* WC-type MoP: PBEsol+DMFT coefficient of the T-linear term in the electronic heat capacity 2.004 mJ/(mol K²); vs experimental value: Sommerfeld coefficient 2.38 mJ/(mol K²) (from the heat capacity, on a single crystal)
* tetragonal TiCoNiCu (space group P4mm), (110) surface plane, film thickness 6.3 Å: PBEsol+DMFT coefficient of the T-linear term in the electronic heat capacity 20.768 mJ/(mol K²)
* FeAl (space group Imma), at 4 GPa: PBEsol+DMFT (remark: doubtful: the cells may differ in a second way, such as a distortion that only some of them made, so their differences needn't come from the stated change) coefficient of the T-linear term in the electronic heat capacity 17.632 mJ/(mol K²)
* orthorhombic MoCu$_4$Al (space group Cmmm): PBEsol+DMFT coefficient of the T-linear term in the electronic heat capacity 8.598 mJ/(mol K²)
* orthorhombic SrRhO$_3$ (space group Imma): PBEsol+DMFT coefficient of the T-linear term in the electronic heat capacity 23.220 mJ/(mol K²)
* tetragonal Co$_3$InSn$_2$ (space group P4mm): PBEsol+DMFT coefficient of the T-linear term in the electronic heat capacity 115.62 mJ/(mol K²)
* TiNiGe, (110) film, about 8 Å thick (on the ordered crystal's own axes), with Sn for the outermost Ge: PBEsol+DMFT coefficient of the T-linear term in the electronic heat capacity 5.331 mJ/(mol K²)
* tetragonal Zr$_2$VC$_3$ (space group P4/mmm), same cell size and shape as Ta$_2$VC$_3$: PBEsol+DMFT coefficient of the T-linear term in the electronic heat capacity 6.108 mJ/(mol K²)
* trigonal Hf$_2$SnVSe$_8$ (space group P3m1): PBEsol+DMFT coefficient of the T-linear term in the electronic heat capacity 51.36 mJ/(mol K²)
* monoclinic VAu (space group P2$_1$/m), (010) surface plane, film thickness 5.5 Å: PBEsol+DMFT coefficient of the T-linear term in the electronic heat capacity 5.898 mJ/(mol K²)
* tetragonal V$_4$AgS$_8$ (space group I$\bar{4}$m2): PBEsol+DMFT coefficient of the T-linear term in the electronic heat capacity 58.49 mJ/(mol K²)
* monoclinic Mn$_3$FeB$_3$C (space group Pm): PBEsol+DMFT coefficient of the T-linear term in the electronic heat capacity 68.640 mJ/(mol K²)
* W2Mo (space group Cmcm): PBEsol+DMFT coefficient of the T-linear term in the electronic heat capacity 3.639 mJ/(mol K²)
* rhombohedral ErPdO$_2$ (space group R$\bar{3}$m): PBEsol+DMFT coefficient of the T-linear term in the electronic heat capacity 2.204 mJ/(mol K²)
* Mg4Co (space group C2/c), (001) surface, 7.8 Å film: PBEsol+DMFT coefficient of the T-linear term in the electronic heat capacity 16.650 mJ/(mol K²)
* hexagonal Zr$_5$TiO$_6$ (space group P$\bar{6}$): PBEsol+DMFT coefficient of the T-linear term in the electronic heat capacity 1.08 mJ/(mol K²)
* MAX-phase Nb$_2$GaC: PBEsol+DMFT coefficient of the T-linear term in the electronic heat capacity 4.584 mJ/(mol K²)
* orthorhombic Pd$_3$Pt$_3$NiSn (space group Amm2): PBEsol+DMFT coefficient of the T-linear term in the electronic heat capacity 27.896 mJ/(mol K²)
* tetragonal YCr$_2$Ga$_2$C (space group P4/mmm): PBEsol+DMFT coefficient of the T-linear term in the electronic heat capacity 22.260 mJ/(mol K²)
* cubic BaSrNiSbO$_6$ (space group F$\bar{4}$3m), -2% equibiaxial strain in (001): PBEsol+DMFT coefficient of the T-linear term in the electronic heat capacity 12.95 mJ/(mol K²)
* hexagonal Zr$_3$Co$_2$PtAl$_3$ (space group P$\bar{6}$2m), (10$\bar{1}$0) surface plane, film thickness 6.0 Å: PBEsol+DMFT coefficient of the T-linear term in the electronic heat capacity 26.307 mJ/(mol K²)
* tetragonal Ni$_4$Si (space group I4/m): PBEsol+DMFT coefficient of the T-linear term in the electronic heat capacity 14.505 mJ/(mol K²)
* hexagonal Sc$_3$FeGa$_3$Sn$_2$ (space group P$\bar{6}$2m): PBEsol+DMFT coefficient of the T-linear term in the electronic heat capacity 6.984 mJ/(mol K²)
* C15 ZrCo$_2$ (space group Fd$\bar{3}$m), uniaxially strained by -1.6% along [001]: PBEsol+DMFT coefficient of the T-linear term in the electronic heat capacity 13.212 mJ/(mol K²)
* cubic Ti$_3$Zn$_2$O (space group P4$_1$32), (001) surface plane, film thickness 5.1 Å: PBEsol+DMFT coefficient of the T-linear term in the electronic heat capacity 21.684 mJ/(mol K²)
* rhombohedral PtNi$_3$ (space group R$\bar{3}$m), under +4.5% shear between [1$\bar{1}$00] and [0001]: PBEsol+DMFT coefficient of the T-linear term in the electronic heat capacity 72.52 mJ/(mol K²)
* rhombohedral Ta$_2$IrCo$_3$ (space group R$\bar{3}$m): PBEsol+DMFT coefficient of the T-linear term in the electronic heat capacity 38.412 mJ/(mol K²)
* trigonal Co$_2$AlIn (space group P$\bar{3}$m1), same cell size and shape as Rh$_2$AlIn: PBEsol+DMFT coefficient of the T-linear term in the electronic heat capacity 17.296 mJ/(mol K²)
* tetragonal BaNiPdP$_4$ (space group I$\bar{4}$m2), uniaxially strained by -0.5% along [100]: PBEsol+DMFT coefficient of the T-linear term in the electronic heat capacity 5.551 mJ/(mol K²)
* cubic Ni$_6$Zn$_2$C (space group Fm$\bar{3}$m), (111) surface plane, film thickness 8.3 Å: PBEsol+DMFT coefficient of the T-linear term in the electronic heat capacity 15.489 mJ/(mol K²)
* 3R-NbSe$_2$, uniaxially strained by -1.5% along [11$\bar{2}$0]: PBEsol+DMFT coefficient of the T-linear term in the electronic heat capacity 7.809 mJ/(mol K²); vs experimental value: NbSe2 (P63/mmc): Sommerfeld coefficient 19.08 mJ/(mol K²) (from 0.6 to 10 K, by relaxation calorimetry, on a single crystal)
* tetragonal TiAlC$_2$ (space group P4/mmm), same cell size and shape as HfAlC$_2$: PBEsol+DMFT coefficient of the T-linear term in the electronic heat capacity 5.720 mJ/(mol K²)